Simulation summary

crystal & symmetry & theory & result & experiment \\
\hline
AgCuSe & Pnma & r²SCAN & silver electric field gradient (V_zz) -8.34 ×10²¹ V/m²; asymmetry parameter of the electric field gradient at Ag 0.47; copper electric field gradient (V_zz) 8.71 ×10²¹ V/m²; asymmetry parameter of the electric field gradient at Cu 0.08; modulus of the copper nuclear quadrupole coupling e²Qq/h 46.3 MHz; maximum copper nuclear quadrupole resonance (NQR) frequency 23.2 MHz & - \\
kieserite-type MgSeO4·H2O & C2/c & r²SCAN & total (electronic + ionic) dielectric constant 6 & - \\
Cs2Sn2O3 & R-3m & r²SCAN & atomic volume 26 Å³/atom & Cs2Sn2O3 (Pnma): volume 26.63 Å³/atom (diffraction) \\
Ti2Pd2LiAg & Amm2 & r²SCAN & formation energy from the elements -0.3 eV per atom & - \\